Computed values

Within r2SCAN, BBa2ClO3 (P-3m1) is found to have an electron mass (in the ab plane) of 0.55 m_e and an electron mass (along c) of 0.86 m_e.
Within PBEsol, Zr2Ag3 (P4/nmm) (-2% biaxial strain in the (100) plane) is found to have a density of states within about 0.2 eV of the Fermi level of 0.594 states/eV per atom, an energy relative to the unstrained cell of 3.568 meV/atom and a mean in-plane stress, positive in tension of -1.588 GPa.
C54 Si2Ti (Fddd) was studied in RPBE, where its formation energy equals -0.5 eV per atom. In the lab, it shows a formation enthalpy of -160 kJ/mol (mass spectrometry).
Within HSE06 + SOC, electrons in SrMg2Ga2N4 (Cm) is found to have a Seebeck coefficient at 600 K (doping 1e+18 per cm³) of -395 μV/K, a Seebeck coefficient at 600 K (doping 1e+19 per cm³) of -206 μV/K and a Seebeck coefficient at 600 K (doping 1e+20 per cm³) of -67 μV/K.
Within HSE06, a copper divacancy in cuprite Cu2O (remark: shallow levels aren't counted) is found to have a highest stable charge of 0 e and a lowest stable charge of -2 e.
Within r2SCAN + SOC, electrons in Ag2CuPS4 (I-4) is found to have a highest power factor over relaxation time (300 K) of 6.5 ×10¹⁰ W/(m K² s), a highest power factor over relaxation time (600 K) of 22 ×10¹⁰ W/(m K² s) and a highest power factor over relaxation time (900 K) of 36 ×10¹⁰ W/(m K² s).
Within r2SCAN, Eu5Ru2O12 (C2/m) (at 300 K) is found to have a lattice thermal conductivity (a) of 7.9 W/(m K), a lattice thermal conductivity (b) of 10 W/(m K) and a lattice thermal conductivity (c) of 7.2 W/(m K).
Cs4Ca2Cl4IBr3 (Amm2) (+0.5% uniaxial strain along [010]) was studied in RS-DDH, where its calculated smallest direct gap equals 6.860 eV.
S5SnTb2 (Pbam) (at 300 K) was studied in r2SCAN, where its frequency below which heat is carried (50%) equals 50 cm-1 and its frequency below which heat is carried (90%) equals 144 cm-1.
Ni on the Sc site in O6ScY3 (Ia-3) (in the growth that favours it most) was studied in r2SCAN with HSE06 band edges, where its formation energy with Fermi level at valence band top (charge +3) equals -0.01 eV, its formation energy with Fermi level at valence band top (charge +2) equals 0.48 eV, its formation energy with Fermi level at valence band top (charge +1) equals 0.23 eV, its formation energy with Fermi level at valence band top (charge 0) equals 1.80 eV, its formation energy with Fermi level at valence band top (charge -1) equals 3.58 eV and its formation energy with Fermi level at valence band top (charge -2) equals 8.21 eV.
GdO8RbSe2 (C2/m) was studied in r2SCAN, where its site moments (Gd) equals 6.85 μB.
BaHgS2 (Pmc2_1) was studied in r2SCAN, where its shear modulus equals 16 GPa and its Young's modulus equals 42 GPa.
Within r2SCAN+D3(BJ), monoclinic As2Se3 (-3% uniaxial strain along [001]) is found to have a longest distance from As to its first shell of neighbours of 2.435 Å and a mean transverse strain of 1.405 %.
LiNd4AgO8 (Cmmm) was studied in r2SCAN, where its electron effective mass equals 1.20 electron masses.
Within r2SCAN, Ge4Ir2Pt (C2/m) is found to have an elastic constant (C46) of -5.5 GPa.
Within r2SCAN, AlV5W2 (I4/mmm) is found to have a nearest neighbours (V–Al) of 2.63 Å, a nearest neighbours (V–V) of 2.63 Å and a nearest neighbours (V–W) of 2.63 Å.